* F5IMnSr2 [No. 12]: r2SCAN largest atomic moment 4.12 μB, magnetisation 0.00 T, lead of parallel spins over the best other order -19 meV per magnetic atom
* CdO3Tc [No. 62]: r2SCAN largest atomic moment 1.59 μB, magnetisation 0.00 T, lead of parallel spins over the best other order -185 meV per magnetic atom
* NdCrO4 [I41/amd]: r²SCAN+U (remark: 4f moments left out) largest atomic moment 0.75 μB, magnetisation 0.00 T, lead of parallel spins over the best other order -10 meV per magnetic atom; vs experiment: ordered moment = 0.66 μB (for Cr, at 2 K, by neutron diffraction, on a powder)
* Ba2YbBiO6 [R-3]: r2SCAN (remark: the magnetic order is undecided) largest atomic moment 0.93 μB, magnetisation 0.00 T, lead of parallel spins over the best other order -1 meV per magnetic atom
* CCrGaMn [No. 160]: PBE largest atomic moment 1.76 μB, size of the spin polarisation at Fermi level 90 %, lead of parallel spins over the best other order 12 meV per magnetic atom
* O6Os2Ra [No. 227]: r2SCAN largest atomic moment 1.11 μB, magnetisation 0.00 T, lead of parallel spins over the best other order -204 meV per magnetic atom
* Ga8Ir3Np3 [No. 44]: r2SCAN largest atomic moment 3.61 μB, magnetisation 0.00 T, size of the spin polarisation at Fermi level 0.0 %
* LiY2Zn2 [No. 127]: r2SCAN largest atomic moment 0.04 μB, magnetisation 0.03 T, size of the spin polarisation at Fermi level 19 %, lead of parallel spins over the best other order 7 meV per magnetic atom
* SrVF6 [R-3]: r²SCAN+rVV10 (remark: the magnetic order is undecided) largest atomic moment 0.76 μB, magnetisation 0.12 T, lead of parallel spins over the best other order 0.0 meV per magnetic atom
* LaLuCo4 [F-43m]: r2SCAN (remark: the magnetic order is undecided) largest atomic moment 1.39 μB, magnetisation 0.49 T, size of the spin polarisation at Fermi level 86 %, lead of parallel spins over the best other order 4 meV per magnetic atom
* Ba8CuS [P-3m1]: r2SCAN largest atomic moment 0.12 μB, magnetisation 0.01 T, lead of parallel spins over the best other order 62 meV per magnetic atom
* MnSbV [No. 189]: r2SCAN largest atomic moment 3.80 μB, magnetisation 0.20 T, size of the spin polarisation at Fermi level 94 %, lead of parallel spins over the best other order -182 meV per magnetic atom
* Ba3Mo2O5N2 [I4/mmm]: r2SCAN largest atomic moment 0.37 μB, magnetisation 0.00 T, lead of parallel spins over the best other order -103 meV per magnetic atom
* LiFeAs [I-4m2]: r2SCAN largest atomic moment 3.13 μB, magnetisation 0.00 T, size of the spin polarisation at Fermi level 0.0 %, lead of parallel spins over the best other order -190 meV per magnetic atom
* MgVO2 [R-3m]: r2SCAN largest atomic moment 2.09 μB, magnetisation 0.00 T, lead of parallel spins over the best other order -343 meV per magnetic atom
* Br4MnRb2 [No. 139]: r2SCAN largest atomic moment 4.46 μB, magnetisation 0.00 T, lead of parallel spins over the best other order -46 meV per magnetic atom